{"compound": "B19 TiPt", "space_group": "Pmma", "system": "+1.5% uniaxial strain along [010]", "method": "SG4", "near-Fermi-level density of states (DOS, window half-width ≈ 0.2 eV) [states/eV per atom]": 1.060, "Fermi velocity averaged over the Fermi surface [10⁵ m/s]": 3.071, "E(ε) − E(0) [meV per atom]": 3.474, "tension-positive uniaxial stress [GPa]": 4.889}
{"compound": "RbAgAuCl6", "space_group": "P1", "method": "HSE06", "largest magnitude of the magnetisation integrated over one Ag-centred atomic sphere [Bohr magnetons]": 0.38, "largest magnitude of the magnetisation integrated over one Cl-centred atomic sphere [Bohr magnetons]": 0.21}
{"compound": "La2VRh3As4", "space_group": "P-4m2", "method": "r2SCAN", "electric field gradient Vzz at La [×10²¹ V/m²]": -0.99, "EFG asymmetry parameter η at the La site": 0.93, "La NQCC (absolute value) [MHz]": 4.94, "highest pure quadrupole resonance frequency of lanthanum [MHz]": 0.960, "electric field gradient Vzz at V [×10²¹ V/m²]": 0.49, "EFG asymmetry parameter η at the V site": 0.00}
{"compound": "FeNbO4", "space_group": "Pna21", "method": "r2SCAN+U", "volume [A^3/atom]": 11.0, "experimental value": "FeNbO4 (P2/c): volume 10.82 Å³/atom (diffraction)"}
{"compound": "rutile-type PdF2", "space_group": "P4_2/mnm", "system": "at 300 K", "method": "r2SCAN", "lattice thermal conductivity along the a axis [W m⁻¹ K⁻¹]": 9.1, "b-direction phonon thermal conductivity kph [W m⁻¹ K⁻¹]": 9.1, "c-axis lattice thermal conductivity [W m⁻¹ K⁻¹]": 14}
{"compound": "cubic CaTiO3", "space_group": "Pm-3m", "system": "p-type conduction", "method": "r2SCAN + SOC", "maximum PF/τ at 300 K [×10¹⁰ W/(m K² s)]": 31, "maximum PF/τ at 600 K [×10¹⁰ W/(m K² s)]": 67, "maximum PF/τ at 900 K [×10¹⁰ W/(m K² s)]": 93}
{"compound": "Ti2Fe2Zn", "space_group": "Immm", "method": "r2SCAN", "ε2^inter(3 eV)": 22, "ε2^inter(5 eV)": 7.3}
{"compound": "Au2SiF8", "space_group": "P-1", "method": "r2SCAN+rVV10", "bulk modulus B0 [GPa]": 37}